Computed values

According to DFT-r2SCAN, MgTi3N4 (magnesium titanium nitride) (No. 221) has a volume per atom of 9.5 Å³/atom.

According to DFT-HSE06, SrMgAg2AlIn (C2/m) has a volume per atom of 24.0 Å³/atom.

At the DFT-r2SCAN level, CaSc8SiS10 (No. 2) shows a volume per atom of 20.4 Å³/atom.

At the DFT-r2SCAN level, Y3Cu4As4O2 (I4/mmm) shows a volume per atom of 16.6 Å³/atom.

According to DFT-HSE06, ordered Mo1.5W1.5Si (No. 155) (-1% biaxial strain in the (0001) plane) has a volume per atom of 14.4 Å³/atom.

According to PET-OMat (a learned potential that was trained on PBE), at its own relaxed structure and not DFT's, CuAl2-type Fe2B has a volume per atom of 9.0 Å³/atom. In the lab, Fe2B (I4/mcm) shows a volume of 9.24 Å³/atom (diffraction).

According to SevenNet-0 (machine-learned potential), full-Heusler MnRh2Ti has a volume per atom of 14.6 Å³/atom.

At the r²SCAN+SOC level, TaTi7N4 (tantalum titanium nitride) (No. 156) shows a volume per atom of 12.5 Å³/atom.

At the r²SCAN+U level, Ba2YFeO5 (barium yttrium iron oxide) (No. 14) shows a volume per atom of 16.7 Å³/atom.

At the r²SCANh level, BaCa23Ti4O32 (barium calcium titanium oxide) (No. 65) shows a volume per atom of 14.1 Å³/atom.

At the DFT-r2SCAN level, La3AlTe6 (lanthanum aluminum telluride) (No. 18) shows a volume per atom of 32.8 Å³/atom.

According to r²SCAN+rVV10, CaBiSe2F (No. 129) has a volume per atom of 23.5 Å³/atom.

At the DFT-r2SCAN level, MgNiIn intermetallic (No. 62) shows a volume per atom of 18.8 Å³/atom.

According to DFT-PBEsol, RuSn intermetallic (No. 221) has a volume per atom of 16.4 Å³/atom.

According to HSE06+D3, SnIBr2 (No. 12) has a volume per atom of 47.2 Å³/atom.

At the DFT-r2SCAN level, Cs3PdPb4 (Pmmn) shows a volume per atom of 44.9 Å³/atom.

According to DFT-r2SCAN, ordered CoGe0.75Si0.25 (No. 146) has a volume per atom of 11.6 Å³/atom.

At the DFT-r2SCAN level, Sr2AuAl (R3m) shows a volume per atom of 36.0 Å³/atom.

According to r²SCAN+U, K2Fe2NpO6 (potassium iron neptunium oxide) (No. 8) has a volume per atom of 15.0 Å³/atom.

According to DFT-r2SCAN, PtCo2Ni9 intermetallic (No. 123) (at 4 GPa) has a volume per atom of 10.9 Å³/atom.

At the r²SCAN+U level, NiSc2O5 (nickel scandium oxide) (No. 2) shows a volume per atom of 11.2 Å³/atom.

At the DFT-r2SCAN level, Sn4Sb2Te (No. 166) shows a volume per atom of 30.4 Å³/atom.

At the optB86b-vdW+U level, CaMnAlIn2 intermetallic (No. 123) (remark: not the ground state; doubtful) shows a volume per atom of 22.9 Å³/atom.

At the DFT-HSE06 level, HfIn2 intermetallic (No. 123) shows a volume per atom of 23.6 Å³/atom.

At the rigid-ion Morse (force field) level, TiSiO4 (No. 65) shows a volume per atom of 9.4 Å³/atom.

At the DFT-PBEsol level, Ti2AlInN (titanium aluminum indium nitride) (No. 10) (1 + 1 superlattice) shows a volume per atom of 15.1 Å³/atom.

At the DFT-r2SCAN level, BaMg8Zn4 (I4/mmm) shows a volume per atom of 21.3 Å³/atom.

At the r²SCAN+rVV10 level, AsTeBr (No. 12) shows a volume per atom of 28.6 Å³/atom.

According to DFT-r2SCAN, ScAu intermetallic (No. 63) has a volume per atom of 20.0 Å³/atom. In the lab, ScAu (Pm-3m) shows a volume of 19.14 Å³/atom (diffraction).

At the MACE-MPA-0 (machine-learned potential) level, Pd3Tl2SeS (No. 160) shows a volume per atom of 21.7 Å³/atom.

According to DFT-r2SCAN, Ti5Sn intermetallic (No. 65) has a volume per atom of 17.9 Å³/atom.

At the BEEF-vdW level, Na2PbI4 (sodium lead iodide) (No. 74) shows a volume per atom of 40.5 Å³/atom.